Calculated properties

| Formula | Space group | System | Method | Remark | Result | experiment |
|---|---|---|---|---|---|---|
| cubic cesium tin bromide | - | - | r²SCAN+rVV10 | - | formation enthalpy -1.35 eV atom⁻¹ | - |
| MgCd2HgS4 | I-42m | - | DFT (r2SCAN) | - | formation enthalpy -0.88 eV atom⁻¹ | - |
| ZnO/CdxZn1−xO (x = 0.0625) heterostructure on ZnO(0001) | - | - | HSE06 + spin-orbit coupling | this method failed a lab check: barrier for holes | VBO (ZnO − Cd0.0625Zn0.9375O) -0.0395 eV | - |
| monoclinic (NH4)2Mo7S14·2NH3 | Pm | - | r²SCAN+rVV10 | - | formation enthalpy -0.66 eV atom⁻¹ | - |
| antiperovskite Cr3GaN | - | - | MS0 | - | density of states within about 0.2 eV of the Fermi energy 0.816 states/eV per atom | - |
| hexagonal Cd2Hf5N4 | P63/mmc | - | DFT (r2SCAN) | - | density 12.40 g/cm3; energy above the convex hull of competing phases 33 meV atom⁻¹; E_coh per atom 6.22 eV atom⁻¹; DOS at the Fermi level 0.27 per eV per atom | - |
| orthorhombic Sr2Cu3O5 | Cmmm | - | DFT-PBEsol | without LO-TO splitting | top zone-centre optical mode 573 1/cm | - |
| WTeSe on MoTe2 | - | - | r²SCAN+rVV10 with HSE06 band edges | this method failed a lab check: barrier for holes | VBO (MoTe2 − WTeSe) 0.279 eV | - |
| tetragonal Ti3Ru2Pd | P4/mmm | - | DFT (r2SCAN) | - | Ti–Ru nearest-neighbor distance 2.64 angstrom; Ti–Pd nearest-neighbor distance 2.74 angstrom | - |
| tetragonal ordered In0.5Al0.5Sb | P-4m2 | - | r²SCAN and r²SCAN+rVV10 | signs depend on the cell's orientation | electronic contribution to the Pockels coefficient r51 3.77 pm/V; electronic contribution to the Pockels coefficient r13 3.76 pm/V | - |
| Sr2BiGaO6 | I4/m | - | r²SCAN shifted to the HSE06 gap | - | n(E ⊥ c) at 589 nm 2.40; index of refraction along c at a wavelength of 589 nm 2.35 | - |
| Ti3Pd5In | P4/mmm | - | DFT (r2SCAN) | - | total magnetic moment per atom 0.00 μ_B/atom | - |
| monoclinic SrMgCd2F8 | P2/m | - | DFT (r2SCAN) | - | energy above hull (E_hull) 77 meV atom⁻¹; E_coh per atom 4.25 eV atom⁻¹; density 4.58 g/cm3 | - |
| rhombohedral ZnCN2 (zinc cyanamide) | R-3m | - | DFT (r2SCAN) | - | average frequency weighted by the Zn partial VDOS 150 1/cm; average frequency weighted by the C partial VDOS 867 1/cm; average frequency weighted by the N partial VDOS 579 1/cm | - |
| tetragonal TiW2 | I4/mmm | neutral vacant Ti site (Va(Ti)), 27-atom supercell, W-rich conditions | DFT (r2SCAN) | - | formation energy 4.42 eV | - |
| orthorhombic Sr2Pt2Cu | Immm | - | DFT (r2SCAN) | - | superconducting Tc (mu* = 0.10) 0.00 K; superconducting Tc (mu* = 0.16) 0.00 K | - |
| film of ZrO1.71N0.19 on 4H-SiC | - | - | r²SCAN with hybrid band edges | a learned potential made the glass | VBO (4H-SiC − ZrO1.71N0.19) 1.59 eV | - |
| NS2O | P-1 | - | r²SCAN+D3(BJ) | - | frequency of the lowest Γ-point optical mode (negative values denote imaginary frequencies) 36.88 1/cm | - |
| C4H10Se | P1 | - | DFT (LDA) | - | computed direct gap Eg,dir 3.331 eV | - |
| Ca3Y2TaN6 | C2/m | - | DFT (r2SCAN) | - | average Bader charge of Ca 1.44 e; average Bader charge of Y 1.98 e; average Bader charge of Ta 2.53 e; average Bader charge of N -1.80 e | - |
| PrICl2 | P21/m | - | r²SCAN+rVV10 | - | conduction-band effective mass 1.10 m_e | - |
| tetragonal Ti6C2N | P42/mnm | - | DFT (r2SCAN) | - | ħω_p,a 3.5 eV; plasma frequency ωp along c 4.1 eV | - |
| rhombohedral chromium(III) selenide (0001) surface | R-3 | half a layer of Cr termination above 3 Se | DFT (r2SCAN) | - | work function Φ 4.79 eV | - |
| Cu3Au-type TiPt3 (111) surface | - | - | DFT (r2SCAN) | - | work function Φ 5.25 eV | work function = 5.02 eV (single crystal, (111) face, ultraviolet photoelectron spectroscopy) |